L12 scandium trialuminide (#221) / PET-OMat, Reuss's bound at 300 K, on a structure that the potential relaxed and DFT didn't / incompressibility 82 GPa; vs experiment: bulk modulus 91.5 GPa (L12 ordered cubic, 298 K)
Cr₄Cu₃MgO₁₂ (#204) / r2SCAN+U / incompressibility 227 GPa
As₂Cu₂Ga₄S₃Se (#5) / GGA-PBEsol / incompressibility 77 GPa
LaMn2GeSi (I4mm) / SevenNet-0 (machine-learned potential) / incompressibility 95 GPa
Hf₂N₄SrZr (#10) / r²SCAN / incompressibility 216 GPa
magnesium niobate (#12) / r²SCAN / incompressibility 116 GPa
HfSSe₇Sn₃ (#8) / r2SCAN+rVV10 / incompressibility 32 GPa
AlTeY₂ (#63) / r²SCAN / incompressibility 65 GPa